Simulation summary

Cs2HgPdF6 (I4/mmm)
functional: r²SCAN shifted to the HSE06 gap
n(0): 1.71
high-frequency dielectric constant ε∞: 2.92
real part of the complex refractive index at 589 nm: 1.76
long-wavelength birefringence: 0.073
birefringence at a wavelength of 589 nm: 0.124
Abbe number Vd: 13

MgZnSn2As4 (I-4), Fe on Sn's site, site 2b at 0 0 0.5
functional: r²SCAN+rVV10 with HSE06 band edges
N_unpaired (q = 0): 4
N_unpaired (q = -1): 5

Rh₂Y (P6₃/mmc, no. 194)
functional: r²SCAN
cell volume per atom: 17.6 Å^3/atom
experiment: Rh2Y (Fd-3m): volume = 17.49 Å³/atom (diffraction)

In₂RuNi (P4/mmm, no. 123)
functional: r²SCAN
shortest Ni–In bond length: 2.74 Å
shortest Ru–In bond length: 2.74 Å

ZnPdRu₂Sc₄ (R-3m, no. 166)
functional: r²SCAN
size of the Pd NMR quadrupolar coupling CQ: 8.53 MHz
highest Pd NQR frequency: 2.56 MHz
principal EFG component Vzz at the Zn site: -0.21 ×10²¹ V/m²
zinc electric field gradient (EFG) asymmetry parameter: 0.00
size of the Zn NMR quadrupolar coupling CQ: 0.605 MHz
highest Zn NQR frequency: 0.182 MHz

trigonal MgBr₂(0001)/cubic SrTiO₃(100) heterojunction
functional: r²SCAN+rVV10 with HSE06 band edges
valence band offset Ev(MgBr₂) − Ev(SrTiO₃): -0.895 eV
conduction band offset Ec(MgBr₂) − Ec(SrTiO₃): 1.23 eV

LaPdAl2 (Cmcm)
functional: r²SCAN
small-sphere absorption in water over the 400–700 nm range: 26 μm²/μm³
small-sphere absorption in water over the 700–1350 nm range: 5.9 μm²/μm³

AlInSc₂N₄ (Pm, no. 6)
functional: r²SCAN
lowest zone-centre optic mode frequency (negative when imaginary): 118.6 cm-1

ZnPd₄ (Fdd2, no. 43)
functional: r²SCAN
4d orbital population per Pd atom (occupied states): 9.4
mean energy of the filled palladium 4d states measured from the Fermi level: -2.44 eV
3d orbital population per Zn atom (occupied states): 10
mean energy of the filled zinc 3d states measured from the Fermi level: -6.85 eV

CrPdRb₂S₄ (Fddd, no. 70)
functional: r²SCAN+rVV10
size of the Cr NMR quadrupolar coupling CQ: 10.6 MHz
highest Cr NQR frequency: 5.39 MHz
principal EFG component Vzz at the S site: -5.54 ×10²¹ V/m²
sulfur electric field gradient (EFG) asymmetry parameter: 0.54
size of the S NMR quadrupolar coupling CQ: 9.30 MHz
highest S NQR frequency: 4.87 MHz

Y₂Sb₂O (C2/m, no. 12)
functional: r²SCAN+rVV10
remark: metallic, and in good metals electrons carry most of the heat
Pugh's ductility index (B/G): 1.85
longitudinal speed of sound: 4.26 km/s
transverse elastic wave velocity vt: 2.39 km/s
average elastic wave velocity vm: 2.66 km/s
TD: 272 K
minimum lattice thermal conductivity: 0.60 W/mK

IrRh₃Sr₂ (R-3m, no. 166)
functional: r²SCAN
Rh spin moment magnitude (with SOC): 0.12 μ_B
Ir spin moment magnitude (with SOC): 0.24 μ_B
net spin moment with SOC: 0.56 μB per formula unit

Pu₂BiK₃Se₆ (C2/m, no. 12)
functional: r²SCAN+rVV10
E_hull: 0.0 meV/atom
cohesion energy: 3.95 eV per atom
ρ_calc: 5.94 g/cm3

Ir₂CaO₆ (P-31m, no. 162)
functional: PBEsol+U
highest longitudinal-optic (LO) polar mode frequency: 607 cm-1

AgGe₅Te₆ (C2/m, no. 12)
functional: r²SCAN+rVV10
cell volume per atom: 25.6 Å^3/atom

Mo2O3 (R-3c)
functional: r²SCAN+U, with HSE06's ε∞
highest Γ-point phonon frequency including LO–TO splitting: 655 cm-1

RbNaAuAs (P21/m)
functional: HSE
calculated smallest direct band-gap energy Eg,dir: 1.40 eV
calculated band gap including spin-orbit coupling: 0.86 eV
calculated spin-orbit-corrected direct band-gap energy: 1.25 eV

MgTlNaI₄ (P2₁/m, no. 11)
functional: r²SCAN+rVV10
⟨V_Bader⟩(Na): 11.3 Å3
⟨V_Bader⟩(Tl): 33.4 Å3
⟨V_Bader⟩(Mg): 6.9 Å3
⟨V_Bader⟩(I): 54.3 Å3

CuAu-ordered copper indium telluride (P-4m2, no. 115), CB electrons
functional: r²SCAN + SOC
remark: The undoped crystal's own electrons and holes change the coefficient by 10 μV/K or more up to 10¹⁹ per cm³ at 600 K and up to 10¹⁹ at 900 K, and the second set's often at heavier doping and lower temperature too. Those values hang on the gap, and on giving electrons and holes the same relaxation time. r2SCAN usually makes a gap too narrow. HSE06 gives these bands a gap of 0.63 eV
Seebeck coefficient at 600 K and a carrier concentration of 1e+18 cm⁻³: -189 μV K⁻¹
Seebeck coefficient at 600 K and a carrier concentration of 1e+19 cm⁻³: -223 μV K⁻¹
Seebeck coefficient at 600 K and a carrier concentration of 1e+20 cm⁻³: -94 μV K⁻¹

ZrLa₃Tl₃S₈ (R-3m, no. 166)
functional: r²SCAN+rVV10
calculated spin-orbit-corrected direct band-gap energy: 1.54 eV

Ba2SrThTe7 (Imm2)
functional: r²SCAN+rVV10
size of the Sr NMR quadrupolar coupling CQ: 6.59 MHz
highest Sr NQR frequency: 1.03 MHz
principal EFG component Vzz at the Th site: -7.26 ×10²¹ V/m²
thorium electric field gradient (EFG) asymmetry parameter: 0.50
size of the Th NMR quadrupolar coupling CQ: 546 MHz
highest Th NQR frequency: 157 MHz

C8H11ClCuN2O3S (P-1)
functional: r²SCAN+rVV10
heat of formation: -0.34 eV per atom

Ru₄MoSc₃ (P4/mmm, no. 123)
functional: r²SCAN
bulk resistivity times mean free path along the axis where the product is largest: 40.9 ×10⁻¹⁶ Ω m²

antifluorite beryllium carbide
functional: HSEsol
cell volume per atom: 6.6 Å^3/atom
experiment: volume = 6.77 Å³/atom (diffraction)

Pd₂PaKSb₂ (P-3m1, no. 164)
functional: r²SCAN + SOC
spin splitting of the valence band: 0.00 meV
valence-band linear Rashba/Dresselhaus spin-splitting coefficient: 0.00 eV Å
magnitude of the conduction-band spin splitting: 0.00 meV
CB spin-splitting coefficient α: 0.00 eV Å

InIrMg (Pmmm, no. 47), iridium-193 Mössbauer spectra
functional: r²SCAN
δ(Ir) relative to metallic Ir: -0.46 mm/s

Sn₂Ag₄Au₃ (C2/m, no. 12)
functional: PET-OMAD-S (machine-learned potential)
bulk modulus: 103 GPa

Ba2Bi2O5 (P4/mmm)
functional: r²SCAN
CIE 1976 lightness: 54
redness (a*): 3
b* value: 0.00
metric chroma C*ab: 3

3R-tungsten disulfide, uniaxial strain ∥ [1-100]: +1.2%
functional: GFN1-xTB (tight binding)
remark: doubtful: it relaxed to a cell whose proportions differ from the given one's by over 8%
elastic strain energy: 1.463 meV/atom
uniaxial stress (tension positive): 2.264 GPa

AuV₂Ti (Ama2, no. 40)
functional: r²SCAN
heat of formation: -0.23 eV per atom

GaPdYCa (Amm2, no. 38)
functional: r²SCAN
reflectivity at 450 nm: 53 %
reflectivity at 550 nm: 60 %
reflectivity at 633 nm: 61 %
reflectivity at 650 nm: 62 %

Mn2TiSi (P4/mmm)
functional: r²SCAN
small-sphere absorption in water over the 400–700 nm range: 12 μm²/μm³
small-sphere absorption in water over the 700–1350 nm range: 4.9 μm²/μm³